{"compound": "C12H16CaCl2N4O4", "space_group": "C2/c", "method": "r²SCAN+rVV10", "electron density-of-states effective mass [m_0]": 11, "effective density of states in the conduction band at 300 K [per cm³]": 9.4e+20, "ΔE to next CB [eV]": 0.00, "mh* [m_0]": 29, "valence band DOS mass [m_0]": 25, "effective density of states for holes at T = 300 K [per cm³]": 3.1e+21}
{"compound": "tetragonal ScCu2", "space_group": "I4/mmm", "method": "DFT-r2SCAN", "ħω_ph at 50% of cumulative ρ(77 K) [meV]": 13}
{"compound": "monoclinic Pt5PdS12", "space_group": "C2/m", "method": "optB88-vdW", "calculated Eg^dir [eV]": 0.781}
{"compound": "monoclinic TiV2O6", "space_group": "Cm", "method": "r²SCAN+U", "magnetization M [μB/atom]": 0.00}
{"compound": "orthorhombic Zr11Ir4Zn9", "space_group": "Cmmm", "method": "DFT-r2SCAN", "plasma frequency [eV]": 2.43, "√⟨v_F²⟩ [×10⁵ m/s]": 2.98, "bulk resistivity × electron mean free path [×10⁻¹⁶ Ω m²]": 27.8, "lowest Drude plasma frequency [eV]": 1.38, "maximum plasma energy ħω_p [eV]": 3.41, "ρλ along the most favorable axis [×10⁻¹⁶ Ω m²]": 15.9}
{"compound": "BaMgCu2Al2", "space_group": "P-3m1", "method": "HISS+SOC", "density of states N(E) averaged over approximately EF ± 0.2 eV [states/eV per atom]": 0.354}
{"compound": "hexagonal CaCdAsH", "space_group": "P63mc", "system": "uniaxial strain ∥ [11-20]: +1%", "method": "DFT-PBEsol", "remark": "doubtful", "average electronic part of the relative permittivity": 9.694, "long-wavelength refractive index n∞ averaged over polarisation directions": 3.113}
{"compound": "tetragonal Dy2Ni2Pb", "space_group": "P4/mbm", "method": "DFT-PBEsol", "formation enthalpy [eV atom⁻¹]": -0.50}
{"compound": "Y2Pt2Ga3", "space_group": "C2/m", "system": "on the lattice of Y2Ni2Ga3", "method": "DFT-r2SCAN", "density of states N(E) averaged over approximately EF ± 0.2 eV [states/eV per atom]": 0.594}
{"compound": "tetragonal Ge3Si", "space_group": "P-4m2", "method": "LAK", "me* [m_0]": 0.13}
{"compound": "orthorhombic CsAlH2", "space_group": "Cmcm", "method": "DFT-PBEsol", "atomic volume [A^3/atom]": 22.8}
{"compound": "tetragonal Mn2GaAl", "space_group": "P4/mmm", "method": "DFT-r2SCAN", "N(EF) [per eV per atom]": 0.33}
{"compound": "trigonal CsFeOsO6", "space_group": "P312", "method": "r²SCAN+U", "in-plane (ab) hole effective mass [m_0]": 5.3}
{"compound": "Li2Ca3Mg4C6P5", "space_group": "R3m", "method": "DFT-r2SCAN", "formation enthalpy [eV atom⁻¹]": -0.74}
{"compound": "mullite-type Al5O6(BO3)", "method": "DFT-r2SCAN", "shortest B–O bond length [angstrom]": 1.36, "shortest Al–O bond length [angstrom]": 1.73}
{"compound": "orthorhombic Nb4Ni", "space_group": "Fmmm", "method": "DFT-PBEsol", "wavenumber of the lowest-lying optical phonon at the Brillouin zone centre (negative if imaginary) [cm-1]": 75.17}
{"compound": "orthorhombic Mg6Ag5Al", "space_group": "Immm", "method": "DFT-r2SCAN", "free-carrier plasma energy without interband screening [eV]": 7.02, "minimum principal-axis bare plasma energy ħω_p,min [eV]": 6.68, "lowest plasmon energy [eV]": 9.27, "plasmonic figure of merit −ε′/ε″ at 633 nm": 1.1, "αs (opaque sample) [%]": 20, "visible transmittance T_vis at a film thickness of 10 nm [%]": 18}
{"compound": "triclinic C18H14N2O3", "space_group": "P-1", "method": "r²SCAN+rVV10", "2p-projected electron count per N site in the occupied bands": 3.4, "occupied N 2p band centre relative to the VBM [eV]": -5.12}
{"compound": "orthorhombic LaPt3Al2", "space_group": "Cmcm", "method": "DFT-r2SCAN", "atomic volume [A^3/atom]": 18.9}
{"compound": "Ba2In2O5", "space_group": "P4/mmm", "method": "DFT-HSE06", "atomic volume [A^3/atom]": 16.4, "experimental value": "Ba2In2O5 (Ima2): volume 16.97 Å³/atom (diffraction)"}
{"compound": "CsAlTe2", "space_group": "C2/c", "method": "DFT-HSE06", "calculated Eg [eV]": 2.78}
{"compound": "Ag2InAlTe4", "space_group": "I-4", "method": "r²SCAN+rVV10", "atomic volume [A^3/atom]": 31.8}
{"compound": "rhombohedral Cu3TaTe3Se", "space_group": "R3m", "method": "DFT-r2SCAN", "remark": "signs depend on the cell's orientation", "d22 (SHG) [pm/V]": 29.5, "d33 (SHG) [pm/V]": -14.3, "d31 (SHG) [pm/V]": 6.66}
{"compound": "amorphous La40O60 (at.%)", "system": "Au_La, site average", "method": "DFT-HSE06", "remark": "this method missed its lab check; a learned potential made the glass; only 2 of 5 sites gave a value", "unrelaxed charge transition level from E_VBM, -2 → -1 in the -2 geometry [eV]": 0.42, "vertical (Franck–Condon) -2 → -1 transition level below the CBM [eV]": 4.26}